- Y3O4Br (Cmcm, no. 63), Br self-interstitial (Br_i): HSE06 (remark: further charges may be stable) transition level above valence band (+1/-1) 2.31 eV, transition level below conduction band (+1/-1) 3.46 eV
- Cs2SiBrCl5 (I4mm, no. 107): r²SCAN+rVV10 hole mass (in the ab plane) 3.1 m_e, hole mass (along c) 1.5 m_e
- Zr4Pt2C (210) surface (Fd-3m, no. 227): r2SCAN surface energy 2.24 J/m2
- ZrCu2Ga (Fm-3m, no. 225): rev-vdW-DF2 formation energy -0.31 eV/atom
- ordered Ga0.5Al0.5Sb0.5As0.5 (R3m, no. 160): r²SCAN+rVV10 (remark: without LO-TO splitting) highest zone-center phonon 364 cm-1
- RuGe (P6/mmm): r²SCAN-L density of states within about 0.2 eV of the Fermi level 1.192 states/eV per atom
- AgAuF4 (I4/mcm, no. 140), start: HSE06: G0W0@HSE06 least direct gap by G0W0 from HSE06 5.54 eV, excess of the least direct gap over the band gap by G0W0 from HSE06 0.05 eV
- Pt5InSb (P4/mmm, no. 123): HSE06 calculated band gap with spin-orbit coupling 0.00 eV
- Ru3Pd (P-6m2, no. 187): r2SCAN volume 13.9 Å³/atom
- hexagonal Si3N4(0001) on top of orthorhombic AgCuS(001): r²SCAN+rVV10 work of separation 2.34 J/m², shortest distance across 1.93 Å, interface dipole 1.22 eV
- Rb2Pt (Fm-3m, no. 225): PET-MAD-S 1.6+D3(BJ) (machine-learned potential) lowest optical phonon at the zone centre (negative if imaginary) 75.01 cm⁻¹, mean lattice thermal conductivity at 300 K 1.712 W/(m K), mean lattice thermal conductivity at 300 K with a single isotope of each element 1.717 W/(m K)
- Rb2LaNpTe4 (P2/m, no. 10): r²SCAN+rVV10 energy above hull 2 meV/atom, cohesive energy 4.19 eV/atom, density 5.53 g/cm³, formation energy with spin-orbit coupling -1.553 eV/atom
- CaAg2SnS4 (I-42m, no. 121): PET-OMAD-S (machine-learned potential) lowest optical phonon at the zone centre (negative if imaginary) 31.69 cm⁻¹
- Pr2InGe2 (P4/mbm, no. 127): r2SCAN elastic constant (C11) 90.4 GPa, elastic constant (C12) 43.0 GPa, elastic constant (C13) 52.6 GPa, elastic constant (C33) 125 GPa, elastic constant (C44) 53.5 GPa, elastic constant (C66) 35.1 GPa
- ordered Cs0.5Li0.5PbBr3 (R3, no. 146): HSE06 calculated least direct gap 3.40 eV, calculated band gap with spin-orbit coupling 2.30 eV, calculated least direct gap with spin-orbit coupling 2.42 eV
- Ba3Ta6Si4O26 (P-62m, no. 189): r2SCAN rms displacement along one axis at 0 K (Ba) 0.038 Å, rms displacement along one axis at 0 K (Ta) 0.027 Å, rms displacement along one axis at 0 K (Si) 0.039 Å, rms displacement along one axis at 0 K (O) 0.058 Å
- K3Dy2TmO6 (C2/m, no. 12): HSE06 (remark: 4f levels left out) calculated least direct gap 5.67 eV
- La3UO6Cl3 (P6_3/m, no. 176): r2SCAN bulk modulus 83 GPa
- LaP2 (P2_1/c, no. 14): r2SCAN volume 23.0 Å³/atom [measured: LaP2 (Cc): volume = 22.77 Å³/atom (diffraction)]
- CoAg3Cu4 (P2/m, no. 10): SevenNet-0 (machine-learned potential) formation energy 0.22 eV/atom
- Mg5Pd10Si16 (F-43m, no. 216), valence-band holes: r²SCAN + SOC (remark: The undoped crystal's own electrons and holes change the coefficient by 10 μV/K or more up to 10²¹ per cm³ at 300 K, up to 10²¹ at 600 K and up to 10²¹ at 900 K, and the second set's often at heavier doping and lower temperature too. Those values, of which some even have their sign reversed, hang on the overlap, and on giving electrons and holes the same relaxation time. HSE06 gives these bands no gap) highest power factor over relaxation time (300 K) 7.7 ×10¹⁰ W/(m K² s), highest power factor over relaxation time (600 K) 0.0088 ×10¹⁰ W/(m K² s)
- Nb2MoO8 (P1), electrons: HSE06 + SOC highest power factor over relaxation time (300 K) 4.0 ×10¹⁰ W/(m K² s), highest power factor over relaxation time (600 K) 14 ×10¹⁰ W/(m K² s), highest power factor over relaxation time (900 K) 29 ×10¹⁰ W/(m K² s)
- LaZnAl2Sn (I4mm, no. 107): optB86b-vdW calculated band gap 0.00 eV
- Mn3MoN4 (Pnma): r2SCAN magnetic moment 0.00 μB/atom
- NiZrF6 (R-3m, no. 166), constrained to the PdZrF6 lattice: PBEsol (remark: without LO-TO splitting) highest zone-center phonon 572 cm-1
- Mg5NiO6 (C2/m, no. 12), 300 K: r²SCAN+U cubic forces at classical thermal displacements percent of harmonic 13, four phonon percent of heat carrying phonons scattering 6
- La4Ag3Si (P4/mmm, no. 123): r2SCAN magnetisation 0.023 T, spin polarisation at Fermi level 21 %
- C14H13BN6ORuS (P-1): r²SCAN+rVV10 shifted to the HSE06 gap onset of direct absorption at 1 per μm 3.66 eV, calculated onset above band gap 0.03 eV, onset of direct absorption at 10 per μm 3.66 eV, direct absorption at 589 nm 0.00 per μm, efficiency of an ideal solar cell 0.5 μm thick by direct absorption 0.5 %
- MgAu6 (P4/mmm, no. 123): r2SCAN states at Fermi level with spin-orbit coupling 0.29 per eV per atom
- Y6SnGe2Te3 (C2/m): r²SCAN+rVV10 resistivity times mean free path along worst axis 97.5 ×10⁻¹⁶ Ω m²
- CrV2S4 (C2/m), (100) surface, ending in half a plane of Cr over S: r2SCAN work function 3.85 eV
- Au4SnSb (F-43m, no. 216): r2SCAN nearest neighbours (Au–Au) 2.81 Å, nearest neighbours (Au–Sb) 3.29 Å, nearest neighbours (Au–Sn) 3.29 Å